Compound; Symmetry; Case; experiment; Theory; Result
Fe₃Mn₃Si₂; Im3̄m; -; -; DFT (PBE); total magnetic moment per atom 1.45 μB/atom
ordered Ba₀.₂Sr₀.₈O; C2/m; -; -; HSEsol; calculated VBM–CBM gap 4.26 eV
Ta2O5; Cmmm; -; Ta2O5 (phase not stated): formation enthalpy -2060 kJ/mol, or -3.05 eV/atom; DFT (r2SCAN); ΔHf -3.07 eV/atom
HoNa₃Cl₆; R3; -; HoNa3Cl6 (P21/c): volume 25.39 Å³/atom (293 K, diffraction); DFT (r2SCAN); volume 25.9 A^3/atom
NaN3; R-3m; at 1.5 GPa; -; DFT (PBEsol); lowest zone-center optical phonon frequency (negative if imaginary) 133.8 1/cm
NaLuSi; F-43m; temperature: 300, grain: 50; -; Boltzmann equation in PET-MAD, on a structure that the potential relaxed and DFT didn't; "κC/(κP + κC) at 300 K (phonon BTE, ML potential) 1 %; four-phonon scattering fraction for heat-carrying phonons at 300 K (BTE, MLIP) 10 %; phonon mean free path at which the normalized cumulative κL reaches 0.5 (BTE with an MLFF, T = 300 K) 199.0 nm; orientationally averaged lattice thermal conductivity κ_lat with grain-boundary scattering (d = 50 nm, T = 300 K, ML potential, BTE) 3.63 W/m·K"
RhRuP; Pnma; (001) face; -; RPBE; "RPBE ΔE_ads(*H) -0.58 eV; E_ads of OH (RPBE) -0.21 eV; ΔE_H* − ΔE_OH* from RPBE -0.37 eV"
CaCr2O4; P21/m; -; CaCr2O4 (Pnma): ordered moment 2.88 μB (for Cr, 1.5 K, neutron powder diffraction); r2SCAN+U; "largest atomic magnetic moment 2.42 μ_B; saturation magnetization 0.00 T; energy change from FM to the most stable non-FM ordering -43 meV per magnetic atom"
Zr₂LuO₅F; P3m1; -; -; r2SCANh; volume 11.3 A^3/atom
NaV2SiO6; Cc; -; -; r2SCAN+U; volume 11.4 A^3/atom
Cu₃AcCa₂O₆; C2/m; -; -; r2SCAN+rVV10; volume 12.6 A^3/atom
CsAs; P2₁/c; -; -; r2SCAN+rVV10; ΔHf -0.62 eV/atom